Simulation summary

strontium zirconate (P4/mbm)
functional: r²SCAN
average volume per atom: 14.0 A^3/atom
experiment: SrZrO3 (Pnma): volume 13.79 Å³/atom (diffraction)